Simulation summary

We ran r2SCAN on the 121Sb Mössbauer spectrum of palladium platinum copper antimonide Pd₂Pt₇CuSb₂ in Cmmm and found that its chemical isomer shift of antimony with respect to InSb is 0.37 mm/s, its e²qQ for Sb is 0.77 mm/s, its Sb-site Vzz is -1.75 ×10²¹ V/m² and its Sb quadrupolar asymmetry parameter ηQ is 0.58. When interstitial Si in KSi2P3 in C2/c is calculated with r2SCAN with HSE06 band edges, the zero-phonon transition energy for hole capture by the q = +1 defect is 1.12 eV, the reorganization energy for hole capture by the q = +1 defect is 0.35 eV, the average phonon energy for hole capture in charge state +1 is 29 meV, the Huang–Rhys factor S (lower bound, hole capture, q = +1) is 12.2, the classical barrier height Eb for nonradiative h⁺ capture at q = +1 is 0.42 eV and the PL peak position for radiative hole capture by the +1 charge state is 0.77 eV. We ran r2SCAN on Fe₃GeN in P4̄m2 and found that its heat of formation is 0.01 eV per atom. We ran r2SCAN on BaLuCuS3 in Cmcm and found that its energy separation ΔE to the next valence band is 0.04 eV. We ran r2SCAN on the (100) face of orthorhombic lutetium molybdate and found that its surface energy per unit area is 0.40 J/m². When amorphous Ge₃₈S₄₃Sb₁₉ is calculated with r2SCAN+rVV10 (remark: a learned potential made the glass), the harmonic cV at 500 K is 0.375 kJ/(kg K) and the harmonic cV at 600 K is 0.379 kJ/(kg K). We ran r2SCAN with spin–orbit coupling on free holes in indium(III) telluride in I4₁md and found that its thermoelectric power at 300 K and a carrier density of 1e+18 cm⁻³ is 393 μV/K, its thermoelectric power at 300 K and a carrier density of 1e+19 cm⁻³ is 208 μV/K, its thermoelectric power at 300 K and a carrier density of 1e+20 cm⁻³ is 86 μV/K and its thermoelectric power at 300 K and a carrier density of 1e+21 cm⁻³ is 38 μV/K. We ran r2SCAN+rVV10 on the monoclinic ZrTe₃(001)/pyrochlore Gd₂Ti₂O₇(110) interface (remark: this method failed a lab check: work of separation) and found that its work of separation is 0.29 J/m². When the (110) face of silver zinc indium telluride AgZn₂InTe₄ in I4̄ is calculated with r2SCAN+rVV10, the surface energy per unit area is 0.49 J/m². When β-diplatinum silicide is calculated with r2SCAN with spin–orbit coupling (remark: The undoped crystal's own electrons and holes change the coefficient by 10 μV/K or more up to 10²¹ per cm³ at 300 K, up to 10²¹ at 600 K and up to 10²¹ at 900 K, and the second set's often at heavier doping and lower temperature too. Those values hang on the overlap, and on giving electrons and holes the same relaxation time. HSE06 gives these bands no gap), the Seebeck coefficient at zero doping and T = 300 K is 7 μV/K, the Seebeck coefficient at zero doping and T = 600 K is 14 μV/K and the Seebeck coefficient at zero doping and T = 900 K is 19 μV/K. When Cu₂MgGeSe₄ in I4̄2m is calculated with MVS, the effective mass of electrons is 0.19 m0. We ran r2SCAN with HSE06 band edges on Al on Si's site in alpha-SrSiO3 in C2/c (site 8f at 0.12 0.46 0.25, in the growth that favours it most) (remark: further charges may be stable) and found that its E_f(q = +1, EF = E_VBM) is 2.04 eV, its E_f(q = 0, EF = E_VBM) is 1.38 eV and its E_f(q = -1, EF = E_VBM) is 3.52 eV. We ran r2SCAN on Al8BC5 in R-3m and found that its density of electronic states at εF is 0.22 per eV per atom. When ordered SnTe₀.₅Se₀.₅ in R3m is calculated with r2SCAN+rVV10, the ε2 at 3 eV excluding the intraband (Drude) term is 21 and the ε2 at 5 eV excluding the intraband (Drude) term is 7.8. When the Ag-Pd-In-Bi compound AgPdIn₂Bi₂ in F222 is calculated with HSE06, the minimum optical phonon frequency ω_min at the Γ point (imaginary modes negative) is 41.90 1/cm. When the La-Ir-Ag-In compound La₅Ir₂AgIn₂ in P4/mbm is calculated with r2SCAN, the Ag-site Vzz is -1.86 ×10²¹ V/m², the Ag quadrupolar asymmetry parameter ηQ is 0.00, the In-site Vzz is 6.15 ×10²¹ V/m², the In quadrupolar asymmetry parameter ηQ is 0.18, the absolute value of the nuclear quadrupole coupling constant of indium is 115 MHz and the maximum indium nuclear quadrupole resonance (NQR) frequency is 19.1 MHz. When the La-Y-Sc compound LaY₄Sc₂ in P1 is calculated with r2SCAN, the density of electronic states at εF is 1.11 per eV per atom. When CsCl-type magnesium oxide is calculated with WC, the volume is 9.2 Å3/atom. Experimentally, MgO (Fm-3m) has a volume of 9.33 Å³/atom (298 K, diffraction). When the Mg-Ti-Pd compound MgTiPd₆ in P4/mmm is calculated with r2SCAN, the Ti 3d contribution to N(EF) in states per eV per Ti atom is 0.95 and the Pd 4d contribution to N(EF) in states per eV per Pd atom is 0.67. When Ca2Ag3AuAl4 in P-4m2 is calculated with r2SCAN, the unscreened Drude ħω_p is 5.66 eV, the minimum Drude plasma frequency over polarization directions is 4.45 eV, the first (lowest) plasmon energy is 9.78 eV, the −ε′/ε″ (633 nm) is 0.84, the solar absorptivity of the opaque material is 26 % and the luminous transmittance of a 10 nm thick film is 32 %. We ran r2SCAN+rVV10 on the hexagonal Cr₂AlC(0001)/tetragonal Si₃Ge(110) [diamond structure (100)] interface and found that its shortest nearest-neighbour distance across the interface is 2.29 Å and its interface dipole Δ is 0.12 eV. When the (100) face of gold chromium telluride AuCrTe₄ in P2₁/c (slab: large) is calculated with RPBE, the RPBE ΔE_ads(*H) is 0.33 eV, the RPBE-calculated adsorption energy E_ads for CO is -0.70 eV and the ΔE_H* − ΔE_CO* from RPBE is 1.03 eV. We ran r2SCAN+U on SrFeC₂O₆ in P1̄ and found that its G is 29.1 GPa, its Young's modulus is 78.8 GPa, its Poisson coefficient is 0.35, its theoretical density is 3.69 g/cc, its inverse volume compressibility is 84.3 GPa and its universal anisotropy factor AU is 3.2. We ran r2SCAN on ordered Cd₀.₅Hg₀.₅Sn₀.₅Ge₀.₅As₂ in I4̄ and found that its theoretical density is 6.209 g/cc, its mean NN distance is 2.534 Å, its a-axis lattice constant is 5.913 Å, its length of lattice vector c is 12.30 Å, its mean interatomic distance between cadmium and its 4 nearest neighbouring atoms is 2.624 Å and its mean interatomic distance between mercury and its 4 nearest neighbouring atoms is 2.629 Å. We ran PET-MAD-S 1.6 (machine-learned potential) on Ga4P3As in P3m1 (+1% biaxial strain in the (11-20) plane) and found that its volume is 21.2 Å3/atom. We ran r2SCAN+rVV10 shifted to the HSE06 gap on the francium neptunium selenide FrNpSe₂ in P6₃/mmc and found that its theoretical optical absorption onset relative to Eg is 0.15 eV, its optical absorption coefficient for vertical transitions at a wavelength of 589 nm is 11 per μm and its ideal solar cell efficiency for a 0.5 μm thick absorber with direct absorption only is 26.1 %. When wurtzite lithium bromide in P6₃mc is calculated with r2SCAN, the B0 is 21 GPa. As measured, LiBr (rocksalt, Fm-3m) has a bulk modulus of 23.56 GPa (298 K, isothermal, from compiled elastic constants). We ran HISS on CdHg3Te4 in R3m (at 2 GPa) and found that its theoretical minimum vertical band gap is 0.672 eV. When Ta4Nb5W2 in P-1 is calculated with r2SCAN, the minimum tantalum–tungsten bond distance d_min is 2.77 Å and the smallest niobium–niobium separation d_min is 2.79 Å. We ran r2SCAN+rVV10 and r2SCAN on CaZn₂B₂O₆ in P3̄ and found that its frequency of the strongest IR mode is 1246 1/cm, its IR intensity of the most intense mode is 5258 km/mol, its sum of IR intensities is 7701 km/mol and its highest infrared-active longitudinal optical mode frequency is 1377 1/cm. We ran r2SCAN+rVV10 on Sn3S5 in P21/m and found that its heat of formation is -0.51 eV per atom. When C₁₂H₃₄Cl₂N₄O₂P₂Pt in P1̄ is calculated with r2SCAN+rVV10, the second-order elastic constant C44 is 8.9 GPa, the second-order elastic constant C55 is 4.7 GPa, the second-order elastic constant C66 is 7.7 GPa, the second-order elastic constant C14 is 2.7 GPa, the second-order elastic constant C15 is -2.3 GPa and the second-order elastic constant C16 is 4.1 GPa.